Compound  Symmetry  Case  Method  Remark  Result  measured
V6Si5  Ibam  -  r2SCAN  -  average atomic basin volume of vanadium from Bader analysis 10.3 Å^3; average atomic basin volume of silicon from Bader analysis 16.1 Å^3  -
Ge3In2S6  R3m, rhombohedral  using the Ge3Bi2S6 cell parameters  LDA  -  electronic density of states near the Fermi level (within about 0.4 eV) 0.190 states/eV per atom  -
C20H14ClNO3  P-1, triclinic  -  r2SCAN+rVV10  -  electron effective mass mn* (density of states) 11 m_e; effective density of states at the conduction band edge at 300 K 9.8e+20 per cm³; ΔE to next CB 0.01 eV; hole effective mass mp* 10 m_e; mh* (DOS) 11 m_e; effective DOS Nv (T = 300 K) 8.7e+20 per cm³  -
Sc5Ga3  C2/m  -  r2SCAN  -  mean net atomic charge of Sc from Bader analysis 1.31 e; mean net atomic charge of Ga from Bader analysis -2.18 e  -
MgGa2SnO6  R3, rhombohedral  negative charge carriers (e⁻)  r2SCAN+SOC  -  largest ratio of power factor to scattering time at 300 K 2.1 ×10¹⁰ W/(m K² s); largest ratio of power factor to scattering time at 600 K 5.9 ×10¹⁰ W/(m K² s); largest ratio of power factor to scattering time at 900 K 11 ×10¹⁰ W/(m K² s)  -
Cs2AlCl5  P4/mmm, tetragonal  -  r2SCAN  -  frequency of the lowest Γ-point optical mode (negative values denote imaginary frequencies) -109.4 cm-1  -
Y2Mn2O7  Fd-3m  (211) surface  r2SCAN  a learned potential puts a cut that couldn't be used 0.44 J/m² lower  surface χ (semilocal DFT) 4.07 eV; VBM depth below vacuum (semi-local functional) 5.87 eV  -
Hf3TiAs4  P3m1, trigonal  -  r2SCAN  -  calculated band gap 0.00 eV  -
Ga5Au2SnSb  Imm2, orthorhombic  -  PET-OMat-S (machine-learned potential)  -  volume 23.0 Å3/atom  -
BaIr2P2  I4/mmm  -  Eliashberg theory (on r2SCAN's linear response, with PBEsol's spin-orbit correction)  -  electronic heat capacity coefficient calculated with r2SCAN, after any correction for spin-orbit interaction 9.46 mJ/(mol K²); Tc (anisotropic Eliashberg, r2SCAN, any SOC correction included) 2.7 K; electron-phonon coupling constant λ 0.60; superconducting critical temperature Tc from the isotropic Eliashberg equations 2.5 K; relative spread of the superconducting gap over the Fermi surface (r2SCAN, with any SOC correction) 40 %; London magnetic penetration depth of the defect-free crystal (r2SCAN plus any SOC correction) 62 nm  superconducting temperature = 2.1 K (by resistivity and magnetisation, on a polycrystal)
ZrSiO4  I4_1/amd, tetragonal  N_{O}–F_{O} complex  PBE0  F_O–N_O(+5) may not be converged; the host may rearrange around F_O–N_O(+5)  (5+/2+) thermodynamic transition level above the valence band edge 1.28 eV  -
LiAgCaPbBr6  R3, rhombohedral  -  PBEsol  -  volume 28.7 Å3/atom  -
SrCoGa  P4/nmm, tetragonal  -  r2SCAN+rVV10  -  width of the hyperbolic region 0.00 eV; average interband ε₂ between 800 and 2500 nm 29  -
Ba2Pd6AgSi  C2/m, monoclinic  -  r2SCAN  -  E_f -0.55 eV per atom  -
Au2ClF3  C2, monoclinic  ordered C2 structure with 50% unlike-atom pairs  rVV10  -  electronic density of states near the Fermi level (within about 0.4 eV) 0.423 states/eV per atom  -
tetragonal AgInSe2  -  ε_[001] = +1.6%, uniaxial  HSE06  -  calculated minimum direct band gap 0.990 eV; median photon energy hν for optical transitions 5.428 eV; strain energy per atom 0.562 meV per atom; σ_uniaxial (tensile > 0) 0.402 GPa  unstrained AgInSe2 (I-42d): band gap = 1.18 eV